{"formula": "TiCl2", "case": "Zr_Ti in a sheet, 1 in 12", "xc": "HSE06 hybrid DFT", "calculated largest energy gap near the Fermi level [eV]": 1.496, "calculated HOMO-LUMO gap [eV]": 1.496}
{"formula": "CrB-type WB", "xc": "r2SCAN meta-GGA", "average interband ε_2 from 800 to 2500 nm": 32.2, "⟨σ_abs⟩/V over the 700–1350 nm band for a small sphere in H₂O [μm² per μm³]": 4.0, "⟨σ_abs⟩/V over the 400–700 nm band for a small sphere in H₂O [μm² per μm³]": 13.7}
{"formula": "I41/amd Sn(110) on P42/mbc SeO2(100)", "xc": "r2SCAN+rVV10", "shortest interatomic distance across the interface [Å]": 2.21, "interface dipole potential [eV]": -1.47}
{"formula": "RhNaK2I4Br2", "sg": "C2/m, #12", "xc": "r2SCAN meta-GGA", "ΔE_f [eV atom⁻¹]": -1.30}
{"formula": "3R-InSe", "measured": "band gap 1.35 eV (layered bulk crystal, polytype not specified, optical transmission)", "xc": "HSE06@PBE", "calculated bandgap [eV]": 1.00}
{"formula": "Ba2Mo3O10", "sg": "C2/m", "xc": "HSE06 hybrid DFT", "ion-clamped dielectric constant": 5.70, "refractive index": 2.39, "linear birefringence": 0.360, "sub-bandgap reflectance": 0.168, "electronic part of the polarisability (α_el) [Å³ per formula unit]": 29.7}
{"formula": "MgTl3K3Br8", "sg": "R-3m, #166", "xc": "r2SCAN+rVV10", "average Bader volume of K [Å³]": 21.8, "average Bader volume of Tl [Å³]": 33.2, "average Bader volume of Mg [Å³]": 6.2, "average Bader volume of Br [Å³]": 41.0}
{"formula": "InLuSr2Te4", "sg": "Imma, #74", "case": "C2/m order with 62% unlike pairs", "xc": "AM05", "DOS near E_F (about ±0.4 eV) [states/eV per atom]": 0.195}
{"formula": "Zr5O2", "sg": "C2/c, #15", "xc": "r2SCAN meta-GGA", "bulk elastic modulus [GPa]": 151}
{"formula": "MoCr2Nb2Ta", "sg": "Cmmm, #65", "case": "-1.2% biaxial strain in the (010) plane", "xc": "SCAN", "DOS near E_F (about ±0.2 eV) [states/eV per atom]": 0.738}
{"formula": "Mg2Au2Bi", "sg": "P4/mbm", "xc": "r2SCAN meta-GGA", "5d-projected electron count per Au site in the occupied bands": 9.8, "occupied Au 5d band centre relative to E_F [eV]": -5.06, "6s-projected electron count per Bi site in the occupied bands": 1.9, "occupied Bi 6s band centre relative to E_F [eV]": -11.24, "6p-projected electron count per Bi site in the occupied bands": 3.8, "occupied Bi 6p band centre relative to E_F [eV]": -3.37}
{"formula": "TlPb4Sb3O13", "sg": "R3m", "xc": "r2SCAN meta-GGA", "calculated bandgap [eV]": 1.70}
{"formula": "Zn4TeSe2S", "sg": "I-42m", "xc": "r2SCAN shifted to the HSE06 gap", "calculated offset of the absorption onset above the band gap [eV]": 0.09, "direct-transition absorption onset at α = 10 × 10⁴ cm⁻¹ [eV]": 3.73, "optical absorption coefficient for vertical transitions at a wavelength of 589 nm [per μm]": 0.00, "ideal PCE at 0.5 μm absorber thickness (direct transitions only) [%]": 12.2}
{"formula": "MoCaBa2O6", "sg": "Fm-3m, #225", "xc": "r2SCAN meta-GGA", "dE_g/dP [meV/GPa]": 12.3, "calculated band-gap deformation potential dE_g/d ln V [eV]": -1.51, "calculated slope of the minimum direct gap vs. ln(V/V_0) [eV]": -1.56, "inverse volume compressibility [GPa]": 123}
{"formula": "Pd2Ni2Zr2HfAs4", "sg": "Pm, #6", "xc": "r2SCAN meta-GGA", "average volume per atom [Å^3/atom]": 17.1}
{"formula": "SrPdAs", "sg": "P63/mmc", "xc": "r2SCAN+rVV10", "bulk elastic modulus [GPa]": 74}
{"formula": "MgTb2", "sg": "I4/mmm, #139", "xc": "r2SCAN meta-GGA", "Drude plasma frequency [eV]": 2.88, "RMS Fermi velocity [×10⁵ m/s]": 3.19, "product of electrical resistivity ρ and carrier mean free path λ [×10⁻¹⁶ Ω m²]": 20.1, "lowest plasma frequency ω_p [eV]": 2.60, "ω_p,max [eV]": 3.01, "ρ × λ (best axis) [×10⁻¹⁶ Ω m²]": 18.3}
{"formula": "SrS2", "sg": "I4/mcm, #140", "case": "at 600 K", "xc": "r2SCAN meta-GGA", "ω at 50% κ_ph accumulation (100 nm grains) [cm^-1]": 81, "ω at 90% κ_ph accumulation (100 nm grains) [cm^-1]": 151}
{"formula": "VFeMg14O16", "sg": "Pmmm, #47", "xc": "r2SCAN+U", "calculated bandgap [eV]": 2.53}
{"formula": "Mo3Pu2Si4", "sg": "P2_1/c, #14", "xc": "r2SCAN meta-GGA", "ρ × λ (worst axis) [×10⁻¹⁶ Ω m²]": 38.1, "spin polarisation of the current [%]": -19}
{"formula": "Zr2TiN2", "sg": "C2/m", "xc": "r2SCAN meta-GGA", "bulk elastic modulus [GPa]": 203}
{"formula": "Cu3DyPb2Sr2O8", "sg": "P4/mmm, #123", "xc": "r2SCAN and PBEsol+U", "remark": "has imaginary modes", "ion-clamped dielectric constant": 7.27, "refractive index": 2.70, "linear birefringence": 0.270, "sub-bandgap reflectance": 0.211, "electronic part of the polarisability (α_el) [Å³ per formula unit]": 36.8, "frequency of the highest polar LO mode [cm^-1]": 670}
{"formula": "GeW2O7", "sg": "P2/c, #13", "xc": "r2SCAN+U+rVV10", "calculated density [g/cm³]": 7.36, "energy relative to competing phases [meV/atom]": 89}
{"formula": "SnCuSr", "sg": "Imm2, #44", "xc": "r2SCAN meta-GGA", "density of electronic states at ε_F [per eV per atom]": 0.39}